DFT results

| Crystal | Symmetry | Case | Method | Volume [Å³/atom] | expt. |
|---|---|---|---|---|---|
| CrPt | P4/mmm | -1% uniaxial strain along [001] | mBEEF | 14 | - |
| C6H2N3Cl3 | P21 | - | r2SCAN+rVV10 | 14 | volume 14.43 Å³/atom (80 K, diffraction) |
| dimorphite (As4S3) | Pnma | +0.5% biaxial strain in the (001) plane | r2SCAN+D3(BJ) | 26 | unstrained As4S3 (Pnma): volume 26.08 Å³/atom (diffraction) |
| orthorhombic Ra2US4 | Pbam | - | r2SCAN+rVV10 | 31 | - |
| IrAl1.5Mg1.5 | P6_3/mmc | random solid solution | DFT (r2SCAN) | 17 | - |
| monoclinic Y2CoVN4 | P2_1/c | - | DFT (r2SCAN) | 12 | - |
| tetragonal ordered Pd5Zn0.75Cd0.25 | I4/mmm | - | DFT-PBEsol | 15 | - |
| hexagonal RbIn2TlSe4 | P-6m2 | - | DFT (r2SCAN) | 28 | - |
| BaCaAg | Cmcm | - | DFT-PBEsol | 35 | - |
| rhombohedral Li2TlPBr6 | R-3 | - | PET-OMat-S (machine-learned potential) | 31 | - |
| Y3NbO7 | Cmcm | - | DFT-PBEsol | 13 | - |
| monoclinic CaFeF5 | P2_1/c | - | r2SCAN+U | 14 | volume 14.11 Å³/atom (diffraction) |